double perovskite CeIrO₆Sr₂ / HSE06 / calculated smallest valence-to-conduction band separation at the same k-point: 1.33 eV [experiment: band gap 0.3 eV (activation fit to high-temperature resistivity)]
N₆TiZr₅ [No. 12] / r2SCAN / stiffness coefficient c11: 461 GPa / stiffness coefficient c12: 148 GPa / stiffness coefficient c13: 180 GPa / stiffness coefficient c22: 461 GPa / stiffness coefficient c23: 177 GPa / stiffness coefficient c33: 433 GPa
Fe(TeO3)F [P21/c] / r2SCAN+U / bulk modulus B: 69 GPa
Cs3BP2 [C2/c], electrons / r2SCAN + SOC / peak thermoelectric power factor per relaxation time at 300 K: 10 ×10¹⁰ W/(m K² s) / peak thermoelectric power factor per relaxation time at 600 K: 25 ×10¹⁰ W/(m K² s) / peak thermoelectric power factor per relaxation time at 900 K: 34 ×10¹⁰ W/(m K² s)
AuK₂ [No. 225] / r2SCAN / formation energy per atom: -0.20 eV atom⁻¹
(001)-oriented Cr₃Ni surface [No. 65] / the study of adsorption in the RPA (on RPBE's orbitals and structures) / RPA site-preference energy of CO (top minus best other site): 0.15 eV
ZrSi2-type Ge₂Hf, +0.75% biaxial strain in the (001) plane / HISS / calculated band-gap energy: 0.00 eV [experiment: unstrained Ge2Hf (Cmcm): band gap 0 eV (a metal, no gap)]
TiVO4 [P21/c] / r2SCAN+U shifted to the HSE06 gap / refractive index at a wavelength of 589 nm: 2.72 / long-wavelength birefringence: 0.037 / birefringence value (Δn) at λ = 589 nm: 0.039 / E_onset (direct absorption, α = 1/μm): 2.41 eV
GaPd₄Sr₂Zn₃ [No. 115] / r2SCAN / shear modulus: 21.0 GPa / Young's modulus E: 58.2 GPa / Poisson's coefficient ν: 0.38 / calculated density: 7.32 g cm⁻³ / bulk modulus B: 82.6 GPa / universal anisotropic index: 0.75
MoO₅V [No. 85] / PBEsol+U / electronic contribution to the dielectric constant: 4.93 / phonon contribution to the static permittivity: 3.49 / refr. index: 2.22 / birefringence δ: 0.304 / below-gap reflectance: 0.143 / electronic polarizability: 12.9 Å³ per formula unit
Cu₂GaS₄Sc [No. 121], on the lattice of Cu2GaAlS4 / r2SCAN / frequency of the lowest Γ-point optical mode (negative values denote imaginary frequencies): 57.44 cm⁻¹ / ε_∞ (isotropic average): 7.556 / long-wavelength refractive index n_∞ averaged over polarisation directions: 2.749
CoRuAg3Cu3 [P2/m] / PBEsol / formation energy per atom: 0.28 eV atom⁻¹